DFT results

monoclinic Ba₈Au₅ (C2/m) / r2SCAN / formation energy -0.62 eV/atom
monoclinic LiLa₂IrO₆ (010) (P2₁/c), outermost layer O, subsurface O, from the bulk band edges / HSE06 / surface ionization potential (IP) 6.12 eV
orthorhombic CaSc₂O₄ (calcium scandate) (Pnma), uniaxial strain ∥ [010]: +4.5% / PET-OMAD-S (machine-learned potential) / volume per atom 11.8 A^3/atom [expt.: unstrained CaSc2O4 (Pnma): volume 11.80 Å³/atom (diffraction)]
tetragonal Sc₃Mg₂Zr (P4/mmm) / r2SCAN / interband ε2 at 3 eV 10 / interband ε2 at 5 eV 5.3
trigonal BiSbTe₂ (P3m1), Va_Te× / r2SCAN+rVV10 / vacancy-induced change in total magnetic moment 0.00 μ_B
CaV₀.₅Sn₀.₅O₃ (Pnma), random mixed crystal / HSE06 / calculated band gap 2.61 eV
monoclinic BaScF₅ (C2/c), conduction-band electrons / r2SCAN + SOC (remark: The electrons are so heavy that they may hop rather than move in bands, which the calculation assumes) / largest ratio of power factor to scattering time at 300 K 6.7 ×10¹⁰ W/(m K² s) / largest ratio of power factor to scattering time at 600 K 6.8 ×10¹⁰ W/(m K² s) / largest ratio of power factor to scattering time at 900 K 5.9 ×10¹⁰ W/(m K² s)
CuAu-ordered Ga2AsP (P-4m2), Ga migration by the vacancy mechanism, charge: 3, path: the easiest / r2SCAN on a learned potential's paths / diffusion barrier 1.94 eV
tetragonal IrO₂ (iridium oxide) (P4₂/mnm) / MACE-MPA-0 (machine-learned potential) (remark: without LO-TO splitting) / highest Γ-point phonon frequency 661 cm^-1 [expt.: highest zone-centre phonon 752 cm⁻¹ (rutile, Raman scattering)]
monoclinic Hg₃ZnAu₈O₁₆ (C2) / r2SCAN+rVV10 / formation energy -0.40 eV/atom
V4TeSe (Imma) / rVV10 / volume per atom 17.9 A^3/atom
monoclinic Ca₂MgPuO₆ (P2₁/c) / r2SCAN+U / depth of the other spin channel's band edge below the valence band maximum 0.91 eV / energy separation between the spin-up and spin-down conduction band minima 0.70 eV